DFT results

| crystal | symmetry | case | measured | functional | computed band gap [eV] |
|---|---|---|---|---|---|
| AuCuIn2S4 | No. 42 | - | - | HSE06 hybrid DFT | 1.75 |
| ordered Sn0.5Ge0.5S0.25Te0.25Se0.5 | No. 6 | - | - | r2SCAN meta-GGA | 0.86 |
| BNi4Y | No. 191 | at 5 GPa | BNi4Y (P6/mmm) at ambient pressure: band gap 0 eV (a metal, no gap) | r2SCAN meta-GGA | 0.00 |
| Li2NpSe4Sn | No. 10 | - | - | HSE06 hybrid DFT | 0.58 |
| AlNb4Se4Te4 | No. 216 | - | - | r2SCAN+rVV10 | 0.39 |
| antifluorite dicalcium stannide | - | - | Ca2Sn (PbCl2 type, Pnma): band gap 0.9 eV | r2SCAN meta-GGA | 0.89 |
| Co3Cu6TiZr2 | No. 69 | +1.6% biaxial strain in the (001) plane, other dimensions held | - | HISS | 0.00 |
| B0.969In0.031P | No. 216 | substitutionally disordered alloy | - | HSE06 hybrid DFT | 1.89 |
| AgCuHfRb2Te4 | No. 21 | at 4 GPa | - | N12 | 1.20 |
| AlAs4Ga2Zn | No. 121 | - | - | r2SCAN meta-GGA | 0.00 |
| C3Nb3Ta | No. 160 | - | - | WC | 0.00 |
| copper indium telluride (CuInTe2) | No. 122 | on the r2SCAN+rVV10 structure | band gap 1.06 eV | r2SCANh | 1.01 |
| C12H10Cl2ZnN2O4 | No. 2 | - | - | rVV10 | 2.21 |
| CuMg7O8 | No. 123 | - | - | HSE06 hybrid DFT | 0.81 |
| As4Ba8H2O | No. 139 | - | - | HSE06 hybrid DFT | 1.22 |
| Sb2SeTe2 | P-1 | sheet, 1 layer | bulk Sb2SeTe2 (alloy, R-3m): band gap 0.38 eV (4.2 K, infrared transmission) | HSE06+D3 | 1.02 |
| Ba2CuSnS5 | Cmc21 | - | - | HSE06 hybrid DFT | 0.00 |
| CuGe13PSi17 | No. 6 | - | - | HSE06 hybrid DFT | 0.00 |
| AgCl4CsHg | No. 11 | - | - | r2SCAN+rVV10 | 1.96 |
| PSbSnZn | No. 9 | - | - | HSE06 hybrid DFT | 0.93 |
| w-boron nitride | No. 186 | - | BN (hexagonal, P63/mmc): band gap 5.95 eV | HSE06 hybrid DFT | 6.52 |
| In0.889Al0.111Sb | F-43m | random alloy | - | HSE06 hybrid DFT | 0.57 |
| CuMo3V4 | No. 123 | - | - | r2SCAN meta-GGA | 0.00 |
| potassium ferricyanide (K3Fe(CN)6), 1M polytype | - | - | - | HSE06 hybrid DFT | 3.12 |